r2SCAN run on GeSc₂Si (P2₁/m) finished: bulk modulus = 102 GPa
MACE-MPA-0 (machine-learned potential) run on H₂O₃PRbS (Cm) finished: bulk modulus = 23 GPa
r2SCAN run on BiSeTeTl (P-6m2) finished: bulk modulus = 36 GPa
r2SCAN run on BCuNi₃Sc (P6/mmm) finished: bulk modulus = 174 GPa
r2SCAN+rVV10 run on AsSc₄Te₄ (C2/m) finished: bulk modulus = 55 GPa
r2SCAN+rVV10 run on Ag₂AsS₄Te (P1) finished: bulk modulus = 29 GPa
r2SCAN run on Bi₂CaMg₂ (P-3m1) finished: bulk modulus = 39 GPa [measured: bulk modulus 37 GPa (synchrotron XRD in a diamond anvil cell)]
r2SCAN+rVV10 run on C₁₂H₂₆N₆O₈ (P-1) finished: bulk modulus = 26 GPa
SevenNet-l3i5 (machine-learned potential) run on AlCaPt₂ (P4/mmm) finished: bulk modulus = 120 GPa
r2SCAN+rVV10 run on K2Nd18Te21 (C2/m) finished: bulk modulus = 42 GPa
RPBE run on CsCl-type caesium bromide finished: bulk modulus = 8 GPa [measured: bulk modulus 15.8 GPa]
r2SCAN+U run on MoO₁₂Sb₄ (I4/mmm) finished: bulk modulus = 170 GPa
PET-MAD-S 1.6+D3(BJ) (machine-learned potential) run on Cs₂I₄Mg (P2₁/m) finished: bulk modulus = 9 GPa
r2SCAN run on Au₂Cu₂Mn (C2/m) finished: bulk modulus = 142 GPa
r2SCAN+U run on Li2FeSiO4 (Pmn21) finished: bulk modulus = 98 GPa
r2SCAN run on AlGa₂Li (P4/mmm) finished: bulk modulus = 63 GPa